## Ag4Cl3F [Pmmn]
r²SCAN results
volume: 21.1 Å³ per atom

## CaYC4 [Cmmm]
WC results
volume: 14.1 Å³ per atom

## Ag2CoSnS4 [I-4, tetragonal]
HSE06 results
volume: 23.1 Å³ per atom

## Sc3GaO [P63/mmc]
r2SCAN+D3(BJ)-ATM results
volume: 16.4 Å³ per atom

## Ra2Mg4Se3S3 [C2, monoclinic]
r²SCAN results
volume: 25.6 Å³ per atom

## ordered Hf0.5Zr0.5N [C2/m, monoclinic], -0.5% biaxial strain in the (001) plane
PET-OMAD-S (machine-learned potential) results
volume: 11.5 Å³ per atom

## PdIn [P6/mmm, hexagonal]
GGA-PBEsol results
volume: 19.9 Å³ per atom

## Cs3KTh2Se6 [C2/m]
r2SCAN+rVV10 results
volume: 36.0 Å³ per atom

## Ta5Cu [C2/m, monoclinic]
r²SCAN results
volume: 17.1 Å³ per atom

## Ni8Sn [I4/mmm, tetragonal], +1.5% biaxial strain in the (001) plane
r²SCAN results
volume: 11.6 Å³ per atom

## Ir4CuGa3 [I4/mmm, tetragonal]
PET-OMat-S (machine-learned potential) results
volume: 14.0 Å³ per atom

## Sc2HfZn6 [P6/mmm, hexagonal]
r²SCAN results
volume: 16.9 Å³ per atom

## Hf2Zr8MnSb5 [I422, tetragonal]
r²SCAN results
volume: 21.7 Å³ per atom

## Nd3IrSi2 [Pnma, orthorhombic]
r²SCAN results
volume: 24.7 Å³ per atom

## VMn2GaO6 [R3, rhombohedral]
MACE-MPA-0 (machine-learned potential) results
volume: 10.8 Å³ per atom

## Ta5B2P [I4/mcm]
r²SCAN results
volume: 13.6 Å³ per atom

## ScN [P42/mnm]
GGA-PBEsol results
volume: 14.5 Å³ per atom
expt.: ScN (Fm-3m): volume = 10.94 Å³/atom (diffraction)

## Ca3Ni3PdO8 [R-3m]
r2SCAN+U results
volume: 11.7 Å³ per atom

## RbGeSbO5 [Pna21, orthorhombic]
r²SCAN results
volume: 15.3 Å³ per atom
expt.: volume = 15.07 Å³/atom (diffraction)

## ordered Hf0.25Zr0.75Pt2 [Immm, orthorhombic]
r²SCAN results
volume: 17.4 Å³ per atom

## MoCuAl2 [P4/mmm, tetragonal]
OFR2 results
volume: 13.8 Å³ per atom

## Ti2V2W3 [R-3m, rhombohedral]
r²SCAN results
volume: 15.4 Å³ per atom

## CaSr3IrO6 [R-3c, rhombohedral], random-alloy phase
r²SCAN results
volume: 14.3 Å³ per atom

## La3ScO [Pm-3m, cubic]
r2SCAN+rVV10 results
volume: 26.6 Å³ per atom

## NiZrO3 [Pnma]
r2SCAN+U results
volume: 10.5 Å³ per atom

## Mg3CdSe2Te2 [R3m]
HSE06 results
volume: 30.5 Å³ per atom

## Nb6CN2 [P312]
BEEF-vdW results
volume: 13.7 Å³ per atom

## Mg2HgZn2Se5 [I-4m2, tetragonal]
r2SCAN+rVV10 results
volume: 25.1 Å³ per atom

## IrCu2 [P-3m1, trigonal]
PET-MAD-S 1.6 (machine-learned potential) results
volume: 12.7 Å³ per atom

## WRh2 [Cmcm]
SevenNet-0 (machine-learned potential) results
volume: 14.7 Å³ per atom

## CsGaHP3O10 [C2, monoclinic]
r²SCAN results
volume: 14.3 Å³ per atom
expt.: volume = 14.22 Å³/atom (295 K, diffraction)

## Cu2SiSe3 [Cm, monoclinic]
r²SCAN results
volume: 20.7 Å³ per atom